composition	cell volume (measured) [Å³]
H13C5N3O2 (Pbcm, 92 atoms per cell, 100 K, diffraction)	781
Ba5Pb3 (Cr5B3 type, I4/mcm, Z = 4)	1376
PbI2 (R-3m, hexagonal axes, Z = 3, diffraction)	376.5
Li4Ge5O12 (P-1, 42 atoms per cell, diffraction)	415
KTaO3 (perovskite, cubic, Pm-3m, Z = 1, 298 K)	63.45
Nd2NiO4 (P42/ncm, Z = 4, diffraction)	362.1
NaMg3Al6B3Si6O27(OH)4 (dravite (tourmaline), R3m, hexagonal axes, Z = 3, 298 K, X-ray diffraction)	1590
Be (hcp, P63/mmc, 2 atoms per cell, 298 K)	16.26
Fe3S4 (smythite, R-3m, hexagonal axes, 21 atoms per cell)	359.8
Na3Li3Fe2F12 (Ia-3d, 160 atoms per cell, diffraction)	1903
GdMn6Sn6 (hexagonal HfFe6Ge6 type, P6/mmm, 13 atoms per cell, single crystal, single-crystal X-ray diffraction)	240.1
Fe3O4 (spinel, Fd-3m, Z = 8, 298 K)	592.7
PbTe (cubic NaCl type, Fm-3m, 8 atoms per cell, 300 K)	268.3
NpRh3 (Pm-3m, 4 atoms per cell, X-ray powder diffraction)	65.65
KCrF3 (tetragonal perovskite, I4/mcm, Z = 4, 300 K, neutron powder diffraction)	293.3
TlCuSe2 (I-42d, 16 atoms per cell, diffraction)	397
Sr2CdAs2 (Cmc21, Z = 4, single crystal, single-crystal X-ray diffraction)	570.3
C8H9N2O2 (P-1, 42 atoms per cell, 120 K, diffraction)	393.3
GaH8CN (C2/c, Z = 8, 150 K, diffraction)	885.9
UTeN (PbFCl type, P4/nmm, 6 atoms per cell, X-ray diffraction)	119.5
LaC2 (tetragonal, I4/mmm, Z = 2, 1173 K, neutron diffraction)	105.3
Ba3P2O8 (R-3m, hexagonal axes, 39 atoms per cell, diffraction)	571.1
ZnGa3Ni3 (Ia-3d, Z = 16, diffraction)	1493
Cs2KAl3F12 (R-3m, hexagonal axes, Z = 3)	813.1
Tb2CuTe2S2O14 (P-1, Z = 1, 298 K, diffraction)	284.3
CaClF (P4/nmm, Z = 2, diffraction)	103.4
MoF3 (R-3c, hexagonal axes, Z = 6, diffraction)	338.4
Bi2Ti2O7 (pyrochlore, Fd-3m, 88 atoms per cell, neutron diffraction)	1118
Cs2AgInCl6 (cubic double perovskite (elpasolite), Fm-3m, Z = 4, powder XRD)	1151
PrGa2 (AlB2 type, P6/mmm, Z = 1)	67.93
NaHoS2 (α-NaFeO2 type, R-3m, hexagonal axes, 12 atoms per cell, X-ray diffraction)	268.2
TlF (Fmmm, 8 atoms per cell, diffraction)	173.1